{"formula": "A15 V3Pt", "sg": "Pm-3n, cubic", "xc": "r2SCAN", "V/N [Å³/atom]": 14, "experiment": "volume 13.89 Å³/atom (diffraction)"}
{"formula": "triclinic CuWO4", "xc": "r2SCAN+rVV10", "V/N [Å³/atom]": 11, "experiment": "volume 11.10 Å³/atom (diffraction)"}